First-principles data

1. CeRe2O7 [Cmcm]: r2SCAN+U (remark: the magnetic order is undecided) maximum on-site magnetic moment 0.96 μB, magnetisation μ0M 0.20 T, magnitude of the spin polarisation of the Fermi-level density of states 20 %, energy of the lowest non-ferromagnetic order relative to the ferromagnetic state -7 meV per magnetic atom
2. CaZn2P2 [P-3m1]: PBEsol average volume per atom 18.5 Å³/atom [lab value: volume 19.31 Å³/atom (diffraction)]
3. orthorhombic MoB [Cmcm], lattice parameters set to NbB values: revPBE D(E) averaged from about 0.2 eV below to about 0.2 eV above EF 0.525 states/eV per atom, average vF 5.079 10⁵ m/s
4. tetragonal Ni₃Ga₄ [P4/mmm]: r²SCAN net magnetic moment μ 0.00 Bohr magnetons per atom
5. KCa2Fe4As4F2 [I4/mmm]: r²SCAN average volume per atom 18.4 Å³/atom
6. monoclinic Ba₂Sr₄N₃H₃ [C2/m]: r2SCAN+rVV10 net magnetic moment μ 0.00 Bohr magnetons per atom
7. soda niter (NaNO₃), 7.5 GPa: SCAN (remark: doubtful) hole eff. mass (directional harmonic avg.) 6.231 m_0
8. 3R-CuScO₂: LDA (remark: doubtful) hole eff. mass (directional harmonic avg.) 0.854 m_0
9. monoclinic Pb₂Sn₂S₂TeSe [Pm], SL with (m, n) = (1, 1): PBE ΔHf -0.43 eV/atom
10. tetragonal Li₃TaSe₄ [I4̄2m]: HSEsol average volume per atom 24.5 Å³/atom
11. MgTiRhGa [F-43m]: r2SCAN+rVV10 εs 37.2
12. cubic LiCa(210) surface [Pm3̄m]: r2SCAN+rVV10 E_surf 0.59 J m⁻²